When NpSe3 (space group P21/m) is calculated with r²SCAN+rVV10, the energy above hull (E_hull) is 14 meV/atom, the cohesive energy E_c is 4.49 eV/atom, the electronic DOS g(E_F) is 0.10 per eV per atom, the bare electronic specific heat coefficient γ is 0.96 mJ/(mol K²), the density is 7.26 g/cm3 and the E_form (SOC) is -1.224 eV/atom.

We ran PBEsol + SOC on molybdenum antimonide (space group Im-3m) and found that its superconducting gap Δ is 1.2 meV, its spread in the pairing gap Δ is 14 %, its London length λ_L is 140 nm, its coherence length ξ is 17 nm, its phonon-enhanced Sommerfeld coefficient is 44 mJ/(K² mol of formula units) and its D(E_F) including both spins is 0.99 per eV per atom. In experiments on it, the Sommerfeld coefficient is 31.8 mJ/(mol K²) (in the slightly tetragonal phase below 53 K, from 2.8 to 7.7 K, by heat capacity, on a single crystal).